DFT results

Task: estimate the SevenNet-l3i5 (machine-learned potential) result for IrO2 [P42/mnm] (+2.4% biaxial strain in the (001) plane).
Answer: strain energy E_s 13.34 meV per atom and half-trace of the in-plane stress tensor (compression negative) 7.795 GPa

Task: estimate the PBEsol result for monoclinic RbKCs₆Br₄I₄ [C2/m].
Answer: average bond length from Rb to its 6 closest atoms 3.472 Å and average bond length from K to its 6 closest atoms 3.407 Å

Task: estimate the r2SCAN result for cubic Os₂HfLiH₆ [Fm3̄m].
Answer: heat of formation -0.06 eV per atom

Q: What does PBEsol with the coupling to phonons give for CaCu5-type Pt₅Sr?
A: The electronic specific heat coefficient γ is 9.62 mJ/(mol K²).

Task: estimate the Boltzmann equation in PET-MAD, on a structure that the potential relaxed and DFT didn't result for tetragonal lanthanum niobate (LaNbO₄) [I4₁/amd] (temperature: 300).
Answer: mean LTC at 300 K (phonon Boltzmann equation, machine-learned force field) 5.02 W/(m·K), maximum directional lattice thermal conductivity κ_lat at T = 300 K (BTE with MLIP force constants) 6.80 W/(m·K), lattice contribution to the thermal conductivity at 300 K, minimized over direction (Boltzmann equation, ML interatomic potential) 4.13 W/(m·K), ratio of maximum to minimum directional lattice thermal conductivity at 300 K from the Boltzmann transport equation with a machine learning interatomic potential 1.65, average lattice thermal conductivity without isotope scattering at 300 K from the Boltzmann transport equation with a machine-learned interatomic potential 5.03 W/(m·K) and mode-averaged relative phonon linewidth ⟨Γ/ω⟩ (MLFF + BTE, 300 K) 2.9 %

Q: What does PBEsol, at 300 K with vibrations give for monoclinic KNO [P2₁/c]?
A: The atomic volume at 300 K with phonon contributions (PBEsol) is 16.14 Å³ per atom.

Q: What does GLLB-SC give for rhombohedral TlNaO₂ [R3̄m]?
A: The computed band gap is 2.13 eV.

Q: What does PET-OMAD-S (machine-learned potential) give for rhombohedral Al₂AsP [R3̄m]?
A: The heat of formation is -0.30 eV per atom.

Task: estimate the r2SCAN result for monoclinic Mg₃CuO₄ [C2/m].
Answer: computed minimum direct energy gap 1.38 eV

Task: estimate the rev-vdW-DF2 result for hexagonal yttrium oxysulfide (Y₂O₂S) [P6₃/mmc].
Answer: heat of formation -3.38 eV per atom

Q: What does r2SCAN give for CsGaO2 [P-62c]?
A: The V/N is 22.2 Å³ per atom.

Measurements on unstrained LiF (Fm-3m) find a band gap of 13.6 eV (direct, at zone centre).
Q: What does HSE06@PBE give for griceite (lithium fluoride) (+1.5% uniaxial strain along [001], other dimensions held)?
A: The computed band gap is 11.25 eV.

In the lab, SrO (Fm-3m) shows a highest zone-centre phonon of 224 cm⁻¹.
Task: estimate the LDA result for rock salt strontium oxide (remark: without LO-TO splitting).
Answer: top zone-centre optical mode 218 1/cm

Q: What does r²SCAN+rVV10 give for LiBiSe2 [I41/amd]?
A: The heat of formation is -0.80 eV per atom.

Task: estimate the PBE result for trigonal HfSi₃C₄ [P3m1].
Answer: total magnetic moment per atom 0.00 μ_B/atom

In experiments on Na2PdO2 (orthorhombic), the density is 4.6 g/cm³ (X-ray density, X-ray diffraction).
Q: What does r2SCAN give for Na2PdO2 [Immm]?
A: The density is 4.55 g/cm^3, the energy relative to competing phases is -78 meV per atom and the atomization energy per atom is 3.62 eV per atom.